Computed values

According to r2SCAN, tetragonal V2ZnAl (P4/mmm, #123) has an interband ε2 (0.5 eV) of 23, an interband ε2 (0.75 eV) of 8.7, an interband ε2 (1 eV) of 15, an interband ε2 (1.25 eV) of 20, an interband ε2 (1.5 eV) of 20 and an interband ε2 (2 eV) of 27. At the a photodiode's simulation (drift-diffusion, with HSE06's gap and AMSET on r2SCAN's bands) level, orthorhombic Zr3O3N2 (Cmcm, #63) shows a photodiode bandwidth of 4.05 GHz, a bandwidth-efficiency product of 4.05 GHz, a saturation current density of 451.2 A/cm² and a quantum efficiency at 248 nm of 100 %. At the r2SCAN+rVV10 level, monoclinic tantalum trisulphide (TaS3) (P21/m, #11) shows an energy above hull of 8 meV/atom, a cohesive energy of 5.35 eV/atom, a density of 6.14 g/cm³ and a formation energy with spin-orbit coupling of -0.952 eV/atom. Measurements on TaS3 (phase not stated) find a density of 5.959 g/cm³ (x-ray). According to r2SCAN, TbIr4B4 (P42/n) has a mean Bader basin volume (Tb) of 16.0 Å³, a mean Bader basin volume (Ir) of 17.5 Å³ and a mean Bader basin volume (B) of 7.1 Å³. At the r2SCAN+rVV10 level, orthorhombic C2H3Cl3GaN (Pnma, #62) shows a volume of 17.9 Å³ per atom. As measured, C2H3Cl3GaN (Pnma) has a volume of 18.70 Å³/atom (173 K, diffraction). At the PBEsol level, monoclinic Rb2ThCl4IBr (Cm, #8) (on the lattice of Cs2ThCl4IBr) (remark: without LO-TO splitting) shows a top optical phonon of 283 cm⁻¹. According to r2SCAN+rVV10 with HSE06 band edges, the ZrO2 (111) (baddeleyite structure)–Cr (110) interface has an electron barrier of 0.947 eV. At the r2SCAN level, rhombohedral ScMgNi5 (R3m, #160) shows a density of 6.75 g/cm³, an energy above competing phases of 23 meV/atom, a cohesive energy of 4.45 eV/atom and a states at Fermi level of 0.85 per eV per atom. At the HSE06 level, cubic Gd3AlO (Pm-3m, #221) shows a free path beyond which half of the heat is carried at 300 K by the Boltzmann equation in HSE06 of 26.6 nm and a share of the heat-carrying phonons' scattering that is by four-phonon collisions at 300 K by the Boltzmann equation in HSE06 of 10.9 %. At the r2SCAN+rVV10 level, the Cu3Au-type HfIr3 (110)/orthorhombic GdScO3 (100) interface (remark: this method failed a lab check: work of separation) shows a work of separation of 2.34 J/m². At the r2SCAN+SOC level, ScPt6Zn (P4/mmm) shows an energy of formation of -0.73 eV per atom. At the PET-OMat-S (machine-learned potential) level, hexagonal lithium rubidium molybdate (RbLiMoO4) (P63, #173) (remark: doubtful: the cell is unstable against strain in DFT) shows a bulk modulus of 22 GPa. At the r2SCAN level, monoclinic HgSb4S8 (C2/c, #15) (on the r2SCAN+rVV10 structure) shows an electronic permittivity of 10.2. Experiment gives it an electronic permittivity of 7 (livingstonite, 295 K). At the r2SCAN level, CaPdAl4 (Cmcm) shows an energy of formation of -0.51 eV per atom. At the r2SCAN level, tetragonal Y2Ir4Ga3Sn (P-4m2, #115) shows a states at Fermi level with spin-orbit coupling of 0.43 per eV per atom. According to r2SCAN+rVV10 with HSE06 band edges, In replacing Cd in cubic Cd4TeSe3 (P-43m, #215) (remark: further charges may be stable) has a transition level above valence band (+1/0) of 1.39 eV and a transition level below conduction band (+1/0) of 0.01 eV.